DFT results

La4AuAl (P21/m) | DFT-r2SCAN | atomic volume: 30.4 A^3/atom
ErUC2 (R-3m, no. 166) | DFT-r2SCAN | atomic volume: 15.8 A^3/atom
RuCo2Ni2Si10 (R3m, no. 160), -3.6% isotropic strain within the (0001) plane | MACE-MPA-0 (machine-learned potential) | atomic volume: 13.2 A^3/atom
PtCuAl2 (Fm-3m, no. 225) | DFT-r2SCAN | atomic volume: 13.7 A^3/atom
C9H3FMn2O6 (C2/c, no. 15) | r²SCAN+rVV10 | atomic volume: 11.3 A^3/atom; vs measured: volume = 11.57 Å³/atom (150 K, diffraction)
NiCuAl3 (P-3m1) | DFT-r2SCAN | atomic volume: 14.0 A^3/atom
TiAl3-type VPt3, -1% axial strain in the [001] direction | DFT-r2SCAN | atomic volume: 14.7 A^3/atom; vs measured: unstrained VPt3 (I4/mmm): volume = 14.58 Å³/atom (diffraction)
CPO-27-Ni (C8H2Ni2O6) | r²SCAN+rVV10 | atomic volume: 23.6 A^3/atom
C4Se6 (P21/c) | r²SCAN+D3(BJ) (remark: doubtful: it relaxed to a cell whose proportions differ from the given one's by over 8%) | atomic volume: 21.8 A^3/atom
Na2Ag3F8 (P-1, no. 2) | DFT-r2SCAN | atomic volume: 15.3 A^3/atom
Cu3VS4 (I-42m) | PET-OMAD-S (machine-learned potential) | atomic volume: 17.2 A^3/atom; vs measured: Cu3VS4 (P-43m): volume = 19.59 Å³/atom (diffraction)
KTlPuCl6 (Cc, no. 9) | r²SCAN+U | atomic volume: 30.2 A^3/atom